First-principles data

- 4H-silicon carbide, P_C-N_i associate: r²SCAN trap level Et − Ev (0/2+) 0.48 eV
- iridium diselenide (Pnma): PBE+D3 E_f -0.34 eV per atom
- AgCrS2 (R3m): HSE calculated direct gap Eg^dir 2.57 eV
- Ce2Np2N7 (Fd-3m): r²SCAN nearest-neighbour Np–N distance 2.11 Å, nearest-neighbour Ce–N distance 2.32 Å
- CuRu2O6 (C2): r²SCAN+U net magnetic moment μ 0.04 μB/atom
- antimony trifluoride (Ama2): r²SCAN+rVV10 principal EFG component Vzz at the Sb site -35.8 ×10²¹ V/m², Sb-site field-gradient asymmetry parameter 0.03, Sb quadrupolar coupling magnitude 470 MHz, highest ν_NQR(Sb) 141 MHz; vs measured: field gradient asymmetry = 0.052 (for Sb, at 298 K, by nuclear quadrupole resonance), quadrupole coupling = 527.1 MHz (for Sb, for ¹²¹Sb, at 298 K, by nuclear quadrupole resonance)
- MgTaNi2 (P4/mmm): GGA-PBEsol electron-phonon resistivity at 300 K 17.0 micro-ohm cm
- Al3PBi2 (P3m1): LAK E_f -0.04 eV per atom